## VB on α-Ga2O3(11-20)
DFT-r2SCAN results
interface energy: -0.55 J/m²

## In₃Ga₄Sn₄ in #38
DFT-r2SCAN results
mean Bader charge (In): 0.14 e
mean Bader charge (Ga): -0.09 e
mean Bader charge (Sn): -0.02 e

## ordered PbZr₀.₅Ti₀.₅O₃ in #99
DFT-r2SCAN results
energy above hull: 37 meV/atom
cohesive energy: 5.91 eV/atom
density: 7.88 g/cm³
formation energy with spin-orbit coupling: -2.543 eV/atom

## kesterite Ag₂ZnSnTe₄, +2.25% biaxial strain in the (001) plane
DFT (LDA) results
energy relative to the unstrained cell: 4.689 meV/atom
mean in-plane stress, positive in tension: 1.069 GPa

## K₃Ga₃As₄ in #52
r2SCAN+rVV10 results
energy above hull: 0.0 meV/atom
cohesive energy: 3.00 eV/atom
density: 3.99 g/cm³

## Sc2PdPt in P4/mmm
DFT-r2SCAN results
states at Fermi level with spin-orbit coupling: 0.56 per eV per atom

## Fr₂YAgCl₆ in #225
r2SCAN + spin-orbit coupling results
valence spin splitting: 0.00 meV
valence spin splitting coefficient α: 0.00 eV Å
conduction spin splitting: 0.00 meV
conduction spin splitting coefficient α: 0.00 eV Å

## powellite (CaMoO₄)
PBE0 results
calculated least direct gap: 5.84 eV
density: 4.23 g/cm³
energy above competing phases: -151 meV/atom
measured: band gap 4.5 eV (tetragonal scheelite, single crystal, optical absorption), density 4.26 g/cm³ (powellite)